r²SCAN run on intermetallic MoNi2Pd6 [C2/m, #12] finished: electric field gradient V_zz at Mo = -2.88 ×10²¹ V/m², molybdenum electric field gradient (EFG) asymmetry parameter = 0.38, absolute value of eQV_zz/h at the molybdenum nucleus = 1.53 MHz, highest nuclear quadrupole resonance frequency of molybdenum = 0.447 MHz, electric field gradient V_zz at Ni = -3.26 ×10²¹ V/m², nickel electric field gradient (EFG) asymmetry parameter = 0.38
r²SCAN run on Ga8Ge (gallium germanide) [Fmmm, #69] finished: real permittivity ε′ at 633 nm = -46, imaginary part of the dielectric constant at a wavelength of 633 nm = 25
HSE run on MgGeSb2 [I-42d, #122] finished: cell volume per atom = 31.3 Å³ per atom
HSE run on intermetallic MoNiCu5 [Cm, #8] finished: density of states N(E) averaged over approximately E_F ± 0.2 eV = 0.448 states/eV per atom
r²SCAN run on CaAsP2 [P-1, #2], at 600 K finished: κ_L along a in a single 100 nm grain = 1.9 W/(m·K), grain-interior phonon thermal conductivity parallel to b at 100 nm grain size = 1.2 W/(m·K), lattice thermal conductivity κ_L of an individual 100 nm crystallite along the c axis = 1.9 W/(m·K)
r2SCAN+rVV10 run on Ta2Te3S [P-6m2, #187] finished: calculated electronic band gap E_g with SOC included = 0.00 eV
r²SCAN run on intermetallic IrInSn [F-43m, #216] finished: real permittivity ε′ at 633 nm = -1.0, imaginary part of the dielectric constant at a wavelength of 633 nm = 7.7
r²SCAN run on Ca2Os2Ge2C [C2/m, #12] finished: ω_p = 3.42 eV, Fermi velocity v_F (rms) = 4.95 ×10⁵ m/s, product of resistivity and mean free path = 22.2 ×10⁻¹⁶ Ω m², lowest plasma frequency ω_p = 1.97 eV, plasma frequency along the direction where it is highest = 4.51 eV, product of resistivity and electron mean free path along the most favourable axis = 13.3 ×10⁻¹⁶ Ω m²
r²SCAN run on Ni3Pd [I4/mmm], (001) surface finished: γ_surf = 2.19 J/m²
r²SCAN run on SrCu2O4 (strontium copper oxide) [I4_1/a, #88] finished: average self-force constant of Sr = 126 N/m, average self-force constant of Cu = 394 N/m, average self-force constant of O = 216 N/m
r²SCAN run on Sn3SbF9 [Pbcm, #57] finished: square root of the per-axis mean-square displacement (MSD) of Sn at 0 K = 0.046 Å, square root of the per-axis mean-square displacement (MSD) of Sb at 0 K = 0.042 Å, square root of the per-axis mean-square displacement (MSD) of F at 0 K = 0.079 Å
r2SCANh, of the electrons alone, at long wavelengths run on brownmillerite Sr2In2O5 finished: optical anisotropy Δn = 0.033, optical index n = 1.911
ωB97X run on CdI2-type silicon(IV) sulfide, +1% uniaxial strain along [11-20] finished: calculated minimum direct band gap = 7.540 eV
r²SCAN run on ZrRu3C (zirconium ruthenium carbide) [Pm-3m, #221], (100) facet, ZrRu termination above Ru2C finished: work function Φ = 4.43 eV
r²SCAN run on Lu4Zr3O12 (lutetium zirconium oxide) [P1, #1] finished: constant-volume temperature coefficient of the bandgap at 300 K = -0.81 meV/K, explicit (electron-phonon) part of the zero-point shift of E_g = -810 meV, phonon-induced band gap shift at 300 K (fixed lattice, including zero-point motion) = -940 meV
PBE0 run on hcp Hf [P63/mmc] finished: cell volume per atom = 22.8 Å³ per atom [measured: volume = 22.35 Å³/atom (diffraction)]
r²SCAN run on LiB6 (lithium hexaboride) [Pm-3m, #221] finished: ΔH_f = -0.01 eV per atom
r²SCAN run on intermetallic ScCoIn [Cmcm, #63] finished: absolute value of eQV_zz/h at the cobalt nucleus = 24.5 MHz, highest nuclear quadrupole resonance frequency of cobalt = 5.25 MHz, electric field gradient V_zz at In = -9.33 ×10²¹ V/m², indium electric field gradient (EFG) asymmetry parameter = 0.38, absolute value of eQV_zz/h at the indium nucleus = 174 MHz, highest nuclear quadrupole resonance frequency of indium = 28.7 MHz
HSE06@PBE run on 4H-lead diiodide [P6_3mc, #186], freestanding sheet, 2 layers finished: calculated energy gap = 3.11 eV [measured: PbI2 (P63mc): optical gap = 2.58 eV (nanostructure, 3 layers, 3 nm, 4 K, exciton photoluminescence peak wavelength)]
r²SCAN run on Hf4GaGe (hafnium gallium germanide) [P4/nbm, #125], 1 + 1 superlattice finished: theoretical density = 12.29 g/cm3, mean nearest-neighbour distance = 2.763 Å, length of lattice vector a = 6.643 Å, length of lattice vector c = 5.245 Å, average bond length from Ge to its 10 closest atoms = 2.791 Å, average bond length from Ga to its 10 closest atoms = 2.795 Å
HSE06 + SOC run on RbAuF6 (rubidium gold fluoride) [R-3, #148], electrons as charge carriers (remark: The electrons are so heavy that they may hop rather than move in bands, which the calculation assumes) finished: thermoelectric power (TEP) at 300 K with doping of 1e+18 per cubic centimetre = -838 μV K⁻¹, thermoelectric power (TEP) at 300 K with doping of 1e+19 per cubic centimetre = -639 μV K⁻¹, thermoelectric power (TEP) at 300 K with doping of 1e+20 per cubic centimetre = -441 μV K⁻¹, thermoelectric power (TEP) at 300 K with doping of 1e+21 per cubic centimetre = -243 μV K⁻¹
HSE run on MnGa2S4 (manganese gallium sulfide) [P-3m1, #164] (remark: not the ground state; doubtful: it includes the strain energy of another functional's geometry) finished: ΔH_f = -0.90 eV per atom
r2SCAN+rVV10 run on KTl2LaCl6 (potassium thallium lanthanum chloride) [P2_1/c, #14] finished: mean Bader basin volume V_Bader of K = 20.8 Å3, mean Bader basin volume V_Bader of Tl = 32.2 Å3, mean Bader basin volume V_Bader of La = 20.6 Å3, mean Bader basin volume V_Bader of Cl = 35.1 Å3
r²SCAN run on Rh3Sn [P63/mmc] finished: calculated energy gap = 0.00 eV